When Ba2Au2In3 in C2/m is calculated with r2SCAN (remark: metallic, and in good metals electrons carry most of the heat), the bulk over shear modulus is 2.72, the longitudinal sound speed is 2.83 km/s, the transverse sound speed is 1.41 km/s, the mean sound speed is 1.58 km/s, the Debye temperature is 153 K and the minimum lattice thermal conductivity is 0.33 W/(m K).
When Mg12ZnGa3 in P4/mmm is calculated with r2SCAN, the mean Bader charge (Zn) is -2.52 e and the mean Bader charge (Ga) is -3.59 e.
When VOF2 in Cc is calculated with r2SCAN+U, the Curie temperature is 16 K, the mean field temperature is 121 K, the Curie Weiss temperature is 65 K, the magnon bandwidth is 128 meV, the spin wave stiffness is 55 meV Å² and the exchange stiffness is 0.15 pJ/m.
When Au3VSe4 in P-43m (-0.75% biaxial strain in the (110) plane) is calculated with r2SCAN, the lowest optical phonon at the zone centre (negative if imaginary) is 24.51 cm⁻¹.
We ran r2SCAN on K3LiCd2F9 in P-3m1 and found that its magnetisation is 0.052 T and its spin polarisation at Fermi level is -99 %.
When Mn6RuRh in P4/mmm is calculated with r2SCAN, the net magnetic moment is 1.04 μB/atom.
We ran r2SCAN on the (20-1) facet of Nd3CuGe3 in C2/m and found that its adsorption energy of whole CH4 in r2SCAN is -0.16 eV.
When Co4RuNi in P-6m2 is calculated with vdW-DF, the computed band gap is 0.00 eV.
We ran r2SCAN on Ta2Co2Rh in P4/mbm and found that its magnon bandwidth is 393 meV, its fastest magnon speed is 110 km/s and its slowest magnon speed is 48 km/s.
When KBiHgF6 in P-31c is calculated with HSE06, the computed band gap is 4.99 eV.
When the 237Np nuclear gamma resonance (NGR) spectrum of Li2Mg3NpS6 in C2/m is calculated with r2SCAN, the isomer shift against NpAl2 (Np) is -4 mm/s.
Measurements on C11H8O3 (P-1) find a volume of 9.92 Å³/atom (273 K, diffraction). We ran r2SCAN+rVV10 on C11H8O3 in P-1 and found that its volume is 9.1 Å³/atom.
We ran WC on Mo2AuC in R-3m (remark: doubtful: it includes the strain energy of another functional's geometry) and found that its formation energy is -0.03 eV/atom.
We ran r2SCAN on Y3PdAu2 in P4/mmm and found that its electrons per atom (filled shells, Y 4d) is 2.1, its band centre from the Fermi level (filled shells, Y 4d) is -2.51 eV, its electrons per atom (filled shells, Pd 4d) is 9.3, its band centre from the Fermi level (filled shells, Pd 4d) is -3.28 eV, its electrons per atom (filled shells, Au 5d) is 9.6 and its band centre from the Fermi level (filled shells, Au 5d) is -5.10 eV.
When RbCuPdSe5 in P21/m is calculated with r2SCAN + spin-orbit coupling (remark: The undoped crystal's own electrons and holes change the coefficient by 10 μV/K or more up to 10¹⁸ per cm³ at 900 K, and the second set's often at heavier doping and lower temperature too. Those values hang on the gap, and on giving electrons and holes the same relaxation time. r2SCAN usually makes a gap too narrow. HSE06 gives these bands a gap of 1.75 eV), the undoped conductivity over relaxation time (600 K) is 0.00018 ×10¹⁸ per Ω m s and the undoped conductivity over relaxation time (900 K) is 0.010 ×10¹⁸ per Ω m s.
We ran r2SCAN on BaCuAg in I-4m2 and found that its interband ε2 (0.5 eV) is 42, its interband ε2 (0.75 eV) is 31, its interband ε2 (1 eV) is 26, its interband ε2 (1.25 eV) is 18, its interband ε2 (1.5 eV) is 23 and its interband ε2 (2 eV) is 13.